Computed values

compound  symmetry  system  experiment  functional  calculated E<sub>g</sub> (direct) [eV]
Föppl-structure lithium peroxide  -  (11-20) biaxial strain, ε = -1.5%  unstrained LiO (P63/mmc): optical gap 3.0 eV (powder, 295 K, UV/Vis diffuse reflectance)  GW (G₀W₀@PBE)  5.413
Al<sub>4</sub>GaInN<sub>6</sub>  P3m1  (0001) biaxial strain, ε = +0.75%  -  DFT (PBE)  1.578
ordered InCl<sub>0.25</sub>Br<sub>0.75</sub>  Cmmm  -  -  HSE06@PBE  1.644
diamond cubic silicon  Fd-3m  P = 4.5 GPa  Si (Fd-3m) at ambient pressure: smallest direct gap 3.4 eV (300 K)  DFT-LDA  2.545